Computed values

At the PBEsol level, AlB2-type ZrB2 shows a mean coefficient of linear thermal expansion at room temperature of 4.655 10⁻⁶/K, a Grüneisen constant γ at room temperature of 1.330, a heat capacity at constant pressure (300 K) of 48.18 J/(mol K) and an entropy (298.15 K) of 34.89 J/(mol K). Experiment gives ZrB2 (P6/mmm) a linear thermal expansion coefficient of 6.8 10⁻⁶/K (AlB2 type), a heat capacity of 48.2 J/(mol K) (C32, 298 K) and a standard entropy of 35.9 J/(mol K) (298 K).
At the PBEsol level, tetragonal AuTa [P4/mmm] shows an entropy (298.15 K) of 84.90 J/(mol K).
At the PET-OMAD-S (machine-learned potential) level, hexagonal KSnBi [P63mc] shows an entropy (298.15 K) of 153.06 J/(mol K).
At the PBEsol level, SrGa2 [P6/mmm] shows an entropy (298.15 K) of 122.97 J/(mol K).
According to PBEsol+DMFT at 600 K with a fixed double counting, paramagnetic, C15 LuCo2 (double counting: fixed, kelvin: 600) has a band gap of the paramagnetic state from DMFT of 0.0 eV, a m*/m_band (DMFT) of 1.7, a linear specific-heat coefficient γ (DMFT, per f.u.) of 13.1 mJ/(mol K²), a maximum persistent local magnetic moment along one axis in the paramagnetic state (DMFT) of 0.4 μB and a maximum DMFT instantaneous local moment √⟨m_z²⟩ of 1.51 μB. As measured, LuCo2 (Fd-3m) has a band gap of 0 eV (a metal, no gap) and a Sommerfeld coefficient of 26.55 mJ/(mol K²) (zero field, at 0 K, low-temperature heat capacity).
At the r²SCAN, harmonic, at constant volume level, cubic Cu4TiTe4 [P-43m] shows a harmonic heat capacity CV at 298 K (r2SCAN) of 215.1 J/(mol K).
At the r²SCAN, harmonic level, Li2ZrN2 [P-3m1] shows a band-edge frequency ratio f_upper/f_lower of the first phononic bandgap calculated with r2SCAN (1 if no gap exists) of 1, a highest lattice vibrational frequency from the r2SCAN meta-GGA of 702 cm^-1, a r2SCAN wavenumber of the lowest Γ-point optical phonon (negative when imaginary) of 200 cm^-1 and a harmonic heat capacity CV at 298 K (r2SCAN) of 88.5 J/(mol K).
At the PET-OMAD-S (machine-learned potential) level, cubic Ti3BPb [Pm-3m] shows a lowest zone-center optical phonon frequency (negative if imaginary) of 129.4 cm^-1, a mean coefficient of linear thermal expansion at room temperature of 6.018 10⁻⁶/K, a Grüneisen constant γ at room temperature of 1.019, a heat capacity at constant pressure (300 K) of 106.35 J/(mol K) and an entropy (298.15 K) of 135.30 J/(mol K).
At the a learned potential, quasi-harmonic to first order, at constant pressure, on a structure that the potential relaxed and DFT didn't level, orthorhombic SrCu5P3 [Cmcm] shows a MLIP-predicted specific heat at constant pressure at room temperature of 215.1 J/(mol K).
According to PBEsol, cubic Ca2Si has a lowest zone-center optical phonon frequency (negative if imaginary) of 192.7 cm^-1, a mean coefficient of linear thermal expansion at room temperature of 13.50 10⁻⁶/K, a Grüneisen constant γ at room temperature of 1.208, a heat capacity at constant pressure (300 K) of 71.37 J/(mol K) and an entropy (298.15 K) of 95.58 J/(mol K).
According to PBE, cubic Ag [Fm-3m] (external pressure of 9 GPa) has a mean coefficient of linear thermal expansion at room temperature of 13.10 10⁻⁶/K, a Grüneisen constant γ at room temperature of 2.255, a heat capacity at constant pressure (300 K) of 24.95 J/(mol K) and an entropy (298.15 K) of 39.65 J/(mol K). In experiments on Ag (Fm-3m) at ambient pressure, the linear thermal expansion coefficient is 19.6 10⁻⁶/K (annealed) and the Grüneisen parameter is 2.38. In experiments on Ag (cubic, Fm-3m) at ambient pressure, the standard entropy is 43 J/(mol K) (298 K). In experiments on Ag (fcc, Fm-3m) at ambient pressure, the heat capacity is 25.3 J/(mol K) (293 K).
According to r²SCAN, quasi-harmonic to first order, at constant pressure, with the electrons' part, if any, orthorhombic LuRhC2 [Amm2] has a CP (r²SCAN, T = 300 K) of 78.8 J/(mol K).
According to a learned potential, harmonic, at constant volume, on a structure that the potential relaxed and DFT didn't, Ta3Mo3BeSn2 [P-62m] (element: Sn) has a constant-volume heat capacity CV at 298 K (MLIP, harmonic approximation) of 202.5 J/(mol K).
At the a learned potential, quasi-harmonic to first order, at constant pressure, on a structure that the potential relaxed and DFT didn't level, tetragonal Li2Mg5Cu [P4/mmm] shows a MLIP-predicted specific heat at constant pressure at room temperature of 188.0 J/(mol K).
At the PBEsol level, NiAs-type PtSn [P63/mmc] (external pressure of 2 GPa) shows an entropy (298.15 K) of 82.26 J/(mol K).
At the PET-OMAD-S (machine-learned potential) level, AlB2-type TaB2 [P6/mmm] shows a mean coefficient of linear thermal expansion at room temperature of 7.975 10⁻⁶/K, a Grüneisen constant γ at room temperature of 2.074, a heat capacity at constant pressure (300 K) of 51.00 J/(mol K) and an entropy (298.15 K) of 48.72 J/(mol K). Measurements on it find a linear thermal expansion coefficient of 8.2 10⁻⁶/K, a heat capacity of 48.12 J/(mol K) (298.15 K) and a standard entropy of 44.4 J/(mol K) (298 K).
At the PBEsol, quasi-harmonic to first order, at constant pressure level, hexagonal Zr6FeAl2 [P-62m] shows a Cp at room temperature (PBEsol) of 219.6 J/(mol K).
At the PET-OMAD-S (machine-learned potential) level, cubic ordered Ba0.75Sr0.25S [Pm-3m] shows a mean coefficient of linear thermal expansion at room temperature of 15.42 10⁻⁶/K, a Grüneisen constant γ at room temperature of 1.624, a heat capacity at constant pressure (300 K) of 49.08 J/(mol K) and an entropy (298.15 K) of 78.66 J/(mol K).
At the harmonic phonons (r²SCAN+U, with PBEsol+U's Born charges) level, triclinic Li9Cr2F15 [P-1] shows an average vibrational frequency from r2SCAN with a Hubbard U correction of 328 cm^-1, an upper limit of the r²SCAN+U phonon spectrum of 662 cm^-1, a zero-point vibrational energy (ZPVE) calculated with r2SCAN+U of 61.1 meV per atom and a phonon heat capacity at 298 K in the harmonic approximation (r2SCAN+U) of 520 J/(mol K).
According to PBEsol, Li2O [Fm-3m] (at 2.5 GPa) has a lowest zone-center optical phonon frequency (negative if imaginary) of 474.2 cm^-1, a mean coefficient of linear thermal expansion at room temperature of 16.75 10⁻⁶/K, a Grüneisen constant γ at room temperature of 1.311, a heat capacity at constant pressure (300 K) of 51.99 J/(mol K) and an entropy (298.15 K) of 34.53 J/(mol K). When Li2O (Fm-3m) at ambient pressure is measured, the linear thermal expansion coefficient is 33.6 10⁻⁶/K (300 to 1280 K, mean linear coefficient) and the heat capacity is 54.1 J/(mol K) (298 K). When Li2O (cubic, Fm-3m) at ambient pressure is measured, the standard entropy is 37.6 J/(mol K) (298.15 K).
At the r²SCAN, harmonic level, tetragonal LuIr2BeB [I4mm] (element: Ir) shows a band-edge frequency ratio f_upper/f_lower of the first phononic bandgap calculated with r2SCAN (1 if no gap exists) of 1.63, a r2SCAN zero-point vibrational energy of 50.7 meV per atom, a vibrational entropy S_vib at 298 K (r2SCAN) of 136.0 J/(mol K), an Ir phonon band center from r2SCAN of 145 cm^-1, a r²SCAN average force constant of iridium of 286 N/m and an RMS displacement of Ir along one axis at 0 K (r2SCAN) of 0.0266 Å.
At the PBEsol level, fcc Ca [Fm-3m] shows a mean coefficient of linear thermal expansion at room temperature of 20.11 10⁻⁶/K, a Grüneisen constant γ at room temperature of 1.055, a heat capacity at constant pressure (300 K) of 25.60 J/(mol K) and an entropy (298.15 K) of 42.30 J/(mol K). In experiments on it, the linear thermal expansion coefficient is 22 10⁻⁶/K (below 300 C), the Grüneisen parameter is 1.1, the heat capacity is 6.26 cal/(mol K) (α, 298.15 K) and the standard entropy is 41.63 J/(mol K) (α, 298 K).
At the r²SCAN, quasi-harmonic to first order, at constant pressure, with the electrons' part, if any level, orthorhombic Pa2MoOs3Al8 [Cmcm] shows a CP (r²SCAN, T = 300 K) of 322 J/(mol K).
According to PBEsol, B2 BePd [Pm-3m] has a mean coefficient of linear thermal expansion at room temperature of 10.76 10⁻⁶/K, a Grüneisen constant γ at room temperature of 1.917, a heat capacity at constant pressure (300 K) of 43.62 J/(mol K) and an entropy (298.15 K) of 48.02 J/(mol K).
According to PET-OMAD-S (machine-learned potential), B2 Mo0.5W0.5 (MoW) has a mean coefficient of linear thermal expansion at room temperature of 5.397 10⁻⁶/K, a Grüneisen constant γ at room temperature of 1.799, a heat capacity at constant pressure (300 K) of 47.32 J/(mol K) and an entropy (298.15 K) of 62.54 J/(mol K).
According to PET-OMAD-S (machine-learned potential), sphalerite ZnTe has a mean coefficient of linear thermal expansion at room temperature of 8.115 10⁻⁶/K, a Grüneisen constant γ at room temperature of 0.838, a heat capacity at constant pressure (300 K) of 48.34 J/(mol K) and an entropy (298.15 K) of 81.82 J/(mol K). As measured, it has a linear thermal expansion coefficient of 8.2 10⁻⁶/K (300 K), a Grüneisen parameter of 0.07 (zincblende, low-temperature limit, from thermal expansion), a heat capacity of 51 J/(mol K) (sphalerite, 298 K) and a standard entropy of 78.2 J/(mol K) (298 K).
According to PBEsol+DMFT at 600 K with a fixed double counting, β-NiS has a spectral weight on magnetic ions normalised to the total at the poorer edge of the DMFT energy gap, assigned 0 if there is no gap or a broad band sets it of 0.0 % and an electronic heat capacity coefficient by DMFT of 3.4 mJ/(mol K²). When NiS (NiAs type, P63/mmc) is measured, the Sommerfeld coefficient is 6 mJ/(mol K²) (approximate, metallic high-temperature or high-pressure phase).
According to PBEsol, LiPtAl2 [Fm-3m] has a lowest zone-center optical phonon frequency (negative if imaginary) of 196.5 cm^-1, a mean coefficient of linear thermal expansion at room temperature of 11.56 10⁻⁶/K, a Grüneisen constant γ at room temperature of 1.781, a heat capacity at constant pressure (300 K) of 88.28 J/(mol K) and an entropy (298.15 K) of 100.28 J/(mol K).
According to PET-OMAD-S (machine-learned potential), cubic ordered Hf0.75Ti0.25C [Pm-3m] has a mean coefficient of linear thermal expansion at room temperature of 6.514 10⁻⁶/K, a Grüneisen constant γ at room temperature of 1.710, a heat capacity at constant pressure (300 K) of 38.30 J/(mol K) and an entropy (298.15 K) of 38.62 J/(mol K).
At the PBEsol level, YTlS2 [R-3m] shows a lowest zone-center optical phonon frequency (negative if imaginary) of 50.80 cm^-1, a mean coefficient of linear thermal expansion at room temperature of 16.94 10⁻⁶/K, a CTE perpendicular to c at room temperature of 12.50 10⁻⁶/K, a CTE ∥ c at room temperature of 25.83 10⁻⁶/K, a Grüneisen constant γ at room temperature of 1.670 and a heat capacity at constant pressure (300 K) of 96.80 J/(mol K).
At the a learned potential, harmonic, on a structure that the potential relaxed and DFT didn't level, orthorhombic Rh2Sn [Pnma] (element: Sn) shows an ω_upper/ω_lower of the lowest phonon gap (MLIP, 1 if none) of 1, an EZP (ML potential) of 28.3 meV per atom, a vibrational entropy at 298 K from a machine-learning potential of 105.3 J/(mol K), a Sn phonon band center (MLIP) of 156 cm^-1 and an rms displacement of Sn along one axis at 298 K from a machine-learned potential of 0.071 Å.
At the a learned potential, harmonic, on a structure that the potential relaxed and DFT didn't level, trigonal Mg3In2N4 [P-3m1] shows an ω_upper/ω_lower of the lowest phonon gap (MLIP, 1 if none) of 1.04, an EZP (ML potential) of 65.0 meV per atom and a vibrational entropy at 298 K from a machine-learning potential of 176.4 J/(mol K).